Computed values

According to r2SCAN+rVV10, orthorhombic KLiThTe₃ (Cmcm, no. 63) has a Te 5s-band center vs. VBM (occupied states) of -9.73 eV, a number of electrons in occupied 5p states per Te atom of 4.7 and a Te 5p-band center vs. VBM (occupied states) of -1.31 eV.

According to HSE06 hybrid DFT, Ca5MgS6 (C2/m) has a calculated bandgap of 3.5 eV.

At the PBE+D3 level, monoclinic V₆O₁₃ (C2/m, no. 12) shows a length of lattice vector a of 11.873 Å, a unit-cell parameter b of 3.669 Å, a lattice constant c of 10.156 Å and a lattice parameter β of 100.73 deg. Experimentally, V6O13 (C2/m) has a = 11.922, b = 3.68, c = 10.138 Å (on the paper's own axes).

At the r2SCAN+rVV10 level, monoclinic La₆P₂Se₃S (C2/m, no. 12) shows an elastic modulus c46 of -12.1 GPa.

According to r2SCAN meta-GGA, orthorhombic NdRhGe₂ (Cmcm, no. 63) has an elastic modulus c44 of 42.7 GPa, an elastic modulus c55 of 26.1 GPa and an elastic modulus c66 of 47.7 GPa.

At the r2SCAN meta-GGA level, rhombohedral Pd₂CuSn₄ (R3̄m, no. 166) shows an E_form of -0.3 eV atom⁻¹.

At the r2SCAN meta-GGA level, monoclinic CaGa₄ (110) (C2/m, no. 12) (Ca termination above Ga and, on the other side, Ga termination above Ga and Ga) shows a surface energy averaged over both terminations of 0.82 J m⁻² and a mean tensile surface stress averaged over in-plane directions of 1.0 N/m.

At the HSE06 hybrid DFT level, a statistically disordered mixed crystal of Ga₁.₈₇₅Y₀.₁₂₅Se₃ (Cc, no. 9) shows a calculated E_gap with SO coupling of 2.12 eV and a calculated Eg bowing factor of 0.60 eV.